Q: What does r2SCAN+rVV10 give for CsCeS2F in P21/m?
A: The V/N is 29.8 A^3/atom.

Task: estimate the r²SCAN result for Fe4RhPd5 in C2/m.
Answer: V/N 13.9 A^3/atom

Task: estimate the r2SCAN+U result for LiNpF6 in C2/m.
Answer: V/N 15.4 A^3/atom

Task: estimate the HSE12s result for LaNiRuGe2 in I-4m2.
Answer: V/N 17.9 A^3/atom

Task: estimate the SevenNet-l3i5 (machine-learned potential) result for Ti2ZnO in Cmcm.
Answer: V/N 13.1 A^3/atom

Task: estimate the GGA-PBEsol result for Ce2Ir3PdSi4 in P-4m2 (under 2.5 GPa).
Answer: V/N 16.6 A^3/atom

Q: What does SCAN give for brownmillerite Sr2MnAlO5?
A: The V/N is 12.9 A^3/atom.

Task: estimate the GGA-PBEsol result for Hf2CAs in P63/mmc (-1% (0001) biaxial strain).
Answer: V/N 15.3 A^3/atom

Q: What does r²SCAN give for KLuO2 in P63/mmc (at 10 GPa)?
A: The V/N is 14.0 A^3/atom.

Task: estimate the vdW-DF3-opt1 result for VCo in P2/m.
Answer: V/N 11.3 A^3/atom

Task: estimate the GGA-PBEsol result for Pt4Au2InGa in P4/mmm.
Answer: V/N 15.9 A^3/atom

Task: estimate the DFT-LDA result for BaZrSb2O8 in P-3m1.
Answer: V/N 17.3 A^3/atom

Task: estimate the HSE result for polonium dioxide in Fm-3m (spin-paired calculation).
Answer: V/N 13.3 A^3/atom
When PoO2 (Fm-3m) is measured, the volume is 14.93 Å³/atom (diffraction).

Task: estimate the GGA-PBEsol result for ordered HfAs0.5P0.5 in R3m.
Answer: V/N 18.3 A^3/atom

Q: What does GGA-PBEsol give for Sn4CSi3 in Amm2 (-1% biaxial strain in the (001) plane)?
A: The V/N is 23.8 A^3/atom.

Task: estimate the r2SCAN+rVV10 result for CaSnTe2 in P4/mmm.
Answer: V/N 32.0 A^3/atom

Q: What does MACE-MPA-0 (machine-learned potential) give for ScGa2AlSb4 in C2/m?
A: The V/N is 24.5 A^3/atom.

Task: estimate the r²SCAN result for Cu2MnSnSeS3 in Cm.
Answer: V/N 21.1 A^3/atom

Task: estimate the PET-OMat-S (machine-learned potential) result for ordered MgSe0.125Te0.875 in Pmm2.
Answer: V/N 33.5 A^3/atom

Task: estimate the SevenNet-0 (machine-learned potential) result for BaMgGe in Pnma.
Answer: V/N 29.5 A^3/atom
As measured, BaMgGe (P4/nmm) has a volume of 28.42 Å³/atom (diffraction).

Q: What does GGA-PBEsol give for Y6Co2In in Immm?
A: The V/N is 24.3 A^3/atom.

Task: estimate the r²SCAN result for Zr6CrRu5 in Immm.
Answer: V/N 17.4 A^3/atom

Q: What does GGA-PBEsol give for CsRbGeF4Br2 in I-4m2?
A: The V/N is 26.7 A^3/atom.

Task: estimate the SevenNet-l3i5 (machine-learned potential) result for Lu4NbV3Si4 in I-42m.
Answer: V/N 18.8 A^3/atom

Q: What does r²SCAN give for NbTi2O6 in P42/mnm?
A: The V/N is 10.9 A^3/atom.

Task: estimate the r²SCAN result for CuInSb in Fmmm.
Answer: V/N 20.9 A^3/atom

Q: What does PET-OMAD-S+D3(BJ) (machine-learned potential) give for ordered BaS0.5Se0.5 in R-3m?
A: The V/N is 32.3 A^3/atom.

Task: estimate the B3LYP result for LuNiC2 in Amm2.
Answer: V/N 11.9 A^3/atom

Q: What does r2SCAN+rVV10 give for Pb5O4 in Pbcm?
A: The V/N is 20.6 A^3/atom.

Q: What does r²SCAN give for NiIn2SnO6 in R3?
A: The V/N is 11.9 A^3/atom.

Task: estimate the r2SCAN+U result for Cs2AcNp3O12 in C2/m.
Answer: V/N 18.0 A^3/atom

Q: What does r²SCAN give for Ti6Ga2C in Fm-3m (remark: doubtful)?
A: The V/N is 15.2 A^3/atom.